Calculated properties

We ran hybrid DFT (HSE06) on a randomly mixed alloy of AlP1−xAsx (x = 0.508) in F-43m and found that its calculated band gap is 2.13 eV.

When the interface of GaAs with MgS0.875Se0.0625Te0.0625, (110) orientation, at the in-plane lattice constant of Ge is calculated with HSE06 + spin-orbit coupling (remark: this method failed a lab check: barrier for electrons), the conduction band offset of MgS0.875Se0.0625Te0.0625 with respect to GaAs is 0.469 eV.

When Cu1 F1 O4 Sr3 in P4/mbm is calculated with r²SCAN+U, the cell volume per atom is 14.2 Å^3/atom.

We ran DFT (r2SCAN) on Au3 In4 K1 in P4/mmm and found that its G-modulus is 14 GPa and its E-modulus is 39 GPa.

When Cmc21 Ca3Ti2O7(100) on Pnma Ca2GeO4(010) is calculated with r²SCAN+rVV10, the work of interfacial separation is 1.03 J/m², the shortest interfacial contact distance is 2.11 angstrom and the interface dipole barrier is -0.03 eV.

When GaNH2 in P3m1 is calculated with r²SCAN+rVV10, the unsigned quadrupole coupling constant (QCC) of N is 1.32 MHz and the position of the highest-frequency peak in the nitrogen NQR spectrum is 0.987 MHz.

When CrNbO4 (alloy, P42/mnm) is measured, the band gap is 2.39 eV (UV-vis diffuse reflectance). We ran hybrid DFT (HSE06) on chromium niobate in C2/m and found that its calculated direct band gap is 3.66 eV.

When Al1 Co1 La2 O6 in R-3 is calculated with DFT (r2SCAN), the calculated minimum direct band gap is 1.767 eV.

When a Pb(111)/HfGeO4(001) stack is calculated with r²SCAN+rVV10 (remark: this method failed a lab check: a work of adhesion's change between two substrates), the work of separation (WoS) is 0.390 J/m², the min(W_sep, 2γ_metal) is 0.394 J/m² and the θc is 98.9 °.

We ran DFT (r2SCAN) on P1 Pt3 Y1 in P4mm and found that its plasma frequency is 4.05 eV, its root mean square (RMS) electron velocity on the Fermi surface is 5.26 ×10⁵ m/s, its λ × ρ0 is 16.8 ×10⁻¹⁶ Ω m², its plasma frequency along the direction where it is lowest is 3.97 eV, its maximum Drude plasma frequency is 4.20 eV and its figure of merit ρλ along the optimal transport axis is 16.8 ×10⁻¹⁶ Ω m².

When Fm-3m TiN(100) on Fm-3m Pt(100) is calculated with r²SCAN+rVV10, the work of interfacial separation is 3.08 J/m², the shortest interfacial contact distance is 2.35 angstrom and the contact potential difference (CPD) is -3.05 eV.

We ran r²SCAN+rVV10 on Bi8 La4 Rh3 in P-4m2 and found that its partial DOS of La 5d states at EF per eV and La atom is 0.64, its partial DOS of La 4f states at EF per eV and La atom is 0.11, its partial DOS of Rh 4d states at EF per eV and Rh atom is 1.01, its partial DOS of Bi 6s states at EF per eV and Bi atom is 0.024 and its partial DOS of Bi 6p states at EF per eV and Bi atom is 0.52.